Computed values

Q: What does HSE06@PBE give for a (1 1 0) slab of Mg2 S1 Se1 (P4/mmm) (13.3 Å thin film)?
A: The valence band maximum below the vacuum level is 6.0 eV.

Task: estimate the PET-OMAD-S (machine-learned potential) result for Ag2 Ga1 In1 S4 (I-4) (shear strain of +5.4% between the [001] and [100] directions).
Answer: strain-induced change in total energy 4.804 meV per atom and σ_shear 1.301 GPa

When Be1 O4 S1 (I-4) is measured, the volume is 11.59 Å³/atom (diffraction).
Q: What does r²SCAN+rVV10 give for Be1 O4 S1 (P-43n)?
A: The volume is 14 Å^3/atom.

Q: What does PET-OMAD-S (machine-learned potential) give for Al2 In1 N3 (I-4m2)?
A: The bulk modulus is 173 GPa.

Q: What does r2SCAN meta-GGA give for Ca2 P2 Zn1 (I4/mmm)?
A: The volume is 26 Å^3/atom.

Q: What does r²SCAN+rVV10 give for Br2 I1 Rb1 Sn1 (P4/mbm)?
A: The volume is 39 Å^3/atom.

Q: What does PET-MAD-S 1.6 (machine-learned potential) give for antifluorite K2S (under 6 GPa)?
A: The lattice thermal conductivity at room temperature, averaged over x, y and z is 8.426 W/m·K and the orientation-averaged phonon thermal conductivity at room temperature for isotopically pure material is 8.500 W/m·K.

As measured, CuInO2 (R-3m) has a volume of 13.60 Å³/atom (diffraction).
Q: What does r2SCAN meta-GGA give for 2H-CuInO2 (P63/mmc)?
A: The volume is 14 Å^3/atom.